Q: What does DFT (r2SCAN) give for Co4ZnGe6 in I-42m, No. 121?
A: The Im ε_inter at ħω = 0.5 eV is 36, the Im ε_inter at ħω = 0.75 eV is 26, the Im ε_inter at ħω = 1 eV is 16, the Im ε_inter at ħω = 1.25 eV is 17, the Im ε_inter at ħω = 1.5 eV is 18 and the Im ε_inter at ħω = 2 eV is 15.

Task: estimate the DFT (r2SCAN) result for Ir3Te2Se6 in R-3, No. 148.
Answer: absorption cross section per particle volume (C_abs/V) for a small sphere immersed in water, 400 to 700 nm 7.4 μm²/μm³ and absorption cross section per particle volume (C_abs/V) for a small sphere immersed in water, 700 to 1350 nm 2.6 μm²/μm³

Task: estimate the DFT (r2SCAN) result for Sc3GeTe in P4/nmm.
Answer: E_f -0.99 eV/atom

Task: estimate the DFT (r2SCAN) result for a dilute As solute in Ti5MoN6 in C2/m.
Answer: solution enthalpy ΔH_sol of arsenic 4.04 eV, heat of solution of arsenic at its solubility limit 4.75 eV and As-induced volume change per dopant atom 3.2 Å3

Task: estimate the r2SCAN+D3(BJ)-ATM result for Zn3CdS4 in P-43m, No. 215.
Answer: lowest zone-center optical phonon frequency (negative if imaginary) 70.53 cm⁻¹, orientationally averaged electronic relative permittivity εr,∞ 5.469, zero-frequency electronic refractive index (directional average) 2.339 and birefringence (ne − no) 0.000

Task: estimate the r2SCAN with HSE06 band edges result for Si_i in LiSi2N3 in Cmc2_1, No. 36 (growth conditions giving the lowest defect formation energy).
Answer: formation energy E_f of the defect with charge +3 for a Fermi level at the top of the valence band -1.12 eV, formation energy E_f of the defect with charge +2 for a Fermi level at the top of the valence band 1.23 eV, formation energy E_f of the defect with charge +1 for a Fermi level at the top of the valence band 4.29 eV, formation energy E_f of the defect with charge -1 for a Fermi level at the top of the valence band 12.02 eV and formation energy E_f of the defect with charge -2 for a Fermi level at the top of the valence band 16.25 eV

Q: What does r2SCAN+rVV10 give for hexagonal MoTe2(0001) on top of trigonal Ge2Sb2Te5(0001)?
A: The ideal work of separation is 0.27 J/m2, the shortest interfacial contact distance is 3.79 Å and the interface dipole potential is -0.01 eV.

Task: estimate the DFT (r2SCAN) result for Mg3Pd3AgZn2 in P-62m, No. 189.
Answer: maximum ρλ over the transport axes 13.3 ×10⁻¹⁶ Ω m²

Task: estimate the r2SCAN with spin–orbit coupling result for electrons in Ca3AlN3 in P21/c.
Answer: thermoelectric power (TEP) at 300 K with doping of 1e+18 per cubic centimetre -392 μV/K, thermoelectric power (TEP) at 300 K with doping of 1e+19 per cubic centimetre -211 μV/K, thermoelectric power (TEP) at 300 K with doping of 1e+20 per cubic centimetre -132 μV/K and thermoelectric power (TEP) at 300 K with doping of 1e+21 per cubic centimetre -93 μV/K

Q: What does DFT (r2SCAN) give for Ti3TaSn2C2 in P3m1, No. 156?
A: The R at λ = 450 nm is 47 %, the R at λ = 550 nm is 45 %, the R at λ = 633 nm is 45 % and the R at λ = 650 nm is 47 %.

Q: What does r2SCAN+U+rVV10 give for Tl2CuBr4 in P4/mmm, No. 123?
A: The energy above hull (E_hull) is 43 meV/atom, the density is 5.64 g/cm^3 and the formation energy with SOC is -0.649 eV/atom.

Q: What does DFT (r2SCAN) give for La3Sc2Ga4 in C2/m, No. 12?
A: The occupation n_4s per Ga atom is 1.2, the barycentre of the filled part of the Ga 4s band referenced to the Fermi energy is -5.91 eV, the occupation n_4p per Ga atom is 2.4 and the barycentre of the filled part of the Ga 4p band referenced to the Fermi energy is -1.40 eV.

Q: What does HSE06+D3(BJ) give for YFBr2 in Immm, No. 71?
A: The theoretical Eg is 4.73 eV.

Q: What does hybrid DFT (HSE06) give for CuIn in P6_3/mmc, No. 194?
A: The V/N is 19.1 Å³/atom.

Q: What does r2SCAN+U give for Cu6MgOF11 in P1, No. 1?
A: The E_f is -1.93 eV/atom.

Task: estimate the r2SCAN+rVV10 result for Ag3PSe4 in I-42m, No. 121.
Answer: conduction-band effective mass 0.13 m_e

Task: estimate the DFT (r2SCAN) result for Hf3RuAl3Ge2 in P-62m.
Answer: R at λ = 450 nm 50 %, R at λ = 550 nm 51 %, R at λ = 633 nm 54 % and R at λ = 650 nm 54 %

Q: What does r2SCAN+rVV10 give for Na3Bi2ScTe6 in C2/m, No. 12?
A: The mean energy of the filled tellurium 5s states measured from the valence band edge is -10.29 eV, the occupation n_5p per Te atom is 4.7 and the mean energy of the filled tellurium 5p states measured from the valence band edge is -1.81 eV.

Q: What does DFT (r2SCAN) give for Os3Ti on a-Al2O3 (remark: a learned potential made the glass)?
A: The electrode work function (WF) after interface cleavage is 3.97 eV and the ideal work of separation with unrelaxed surfaces is 2.73 J/m2.

Task: estimate the DFT (r2SCAN) result for beta-AgCuPO4.
Answer: normalized volume derivative of the magnetic moment, (V/M)(dM/dV) -0.02 and bulk modulus under hydrostatic loading 74.3 GPa

Task: estimate the DFT (r2SCAN) result for SrCdP2O7 in P2_1/c, No. 14.
Answer: energy above hull (E_hull) 0.0 meV/atom, cohesive energy 5.27 eV/atom and density 4.12 g/cm^3

Task: estimate the hybrid DFT (HSE06) result for HfGeTe4 in Cmc21.
Answer: theoretical Eg 0.78 eV
Experimentally, it has an optical gap of 0.6 eV (assuming an indirect gap, at room temperature, from a Tauc plot of absorption).

Task: estimate the DFT (r2SCAN) result for Ti3P-type Ta3Ge (300 K).
Answer: wavenumber below which vibrational modes carry 50% of the heat current 50 cm⁻¹ and wavenumber below which vibrational modes carry 90% of the heat current 99 cm⁻¹

Task: estimate the DFT (r2SCAN) result for hexagonal La2O3 in P-3m1 (at 300 K).
Answer: third-order anharmonic force in classically sampled thermal configurations as a percent of the harmonic force 15, four-phonon percentage of the total scattering rate of heat-carrying phonons 16 and 100 × κC/(κP + κC) 7

Task: estimate the DFT (LDA) result for Sn3S2Te4 in P3m1 (+4.5% uniaxial strain along [11-20]).
Answer: DOS near EF (about ±0.2 eV) 0.519 states/eV per atom

Q: What does DFT (r2SCAN) give for Na3US4 in P2/c?
A: The conduction-band effective mass along c is 32 m_e.

Q: What does DFT (r2SCAN) give for ZrTiSbP in P-6m2, No. 187?
A: The shear modulus G is 74.2 GPa, the E is 185 GPa, the ν is 0.24, the density is 6.17 g/cm^3, the bulk modulus under hydrostatic loading is 120 GPa and the elastic anisotropy (universal index) is 0.64.

Task: estimate the DFT (r2SCAN) result for CoNiIr in Imm2, No. 44.
Answer: electric field gradient (EFG) Vzz at cobalt nuclei -2.02 ×10²¹ V/m², ηQ(Co) 0.66, Co quadrupolar coupling constant CQ (absolute value) 20.6 MHz, highest NQR transition frequency for Co 4.20 MHz and electric field gradient (EFG) Vzz at nickel nuclei 2.36 ×10²¹ V/m²

Q: What does DFT (r2SCAN) give for Au3InSb2 in I4/mmm?
A: The Im ε_inter at ħω = 0.5 eV is 93, the Im ε_inter at ħω = 0.75 eV is 59, the Im ε_inter at ħω = 1 eV is 40, the Im ε_inter at ħω = 1.25 eV is 34, the Im ε_inter at ħω = 1.5 eV is 34 and the Im ε_inter at ħω = 2 eV is 28.

Q: What does r2SCAN+rVV10 give for electron self-trapping in Ba2CaTe3 in P-3m1, No. 164 (remark: no self-trapped carrier was found)?
A: The energy gain of the trapped state over the delocalized state is 0.00 eV.

Q: What does r2SCAN+rVV10 give for V2Se in P4/nmm, No. 129?
A: The spin-spiral stabilization energy relative to the most stable collinear configuration is 0.0 meV per magnetic atom, the departure from collinearity between the closest mutually rotated neighbouring moments in the spiral is 0.00 ° and the spin rotation per unit length along the spiral propagation direction is 0 ° per nm.

Task: estimate the HSE06 with spin–orbit coupling result for conduction-band electrons in RbGeIO6 in P312, No. 149.
Answer: maximum PF/τ at 300 K 3.4 ×10¹⁰ W/(m K² s), maximum PF/τ at 600 K 9.2 ×10¹⁰ W/(m K² s) and maximum PF/τ at 900 K 16 ×10¹⁰ W/(m K² s)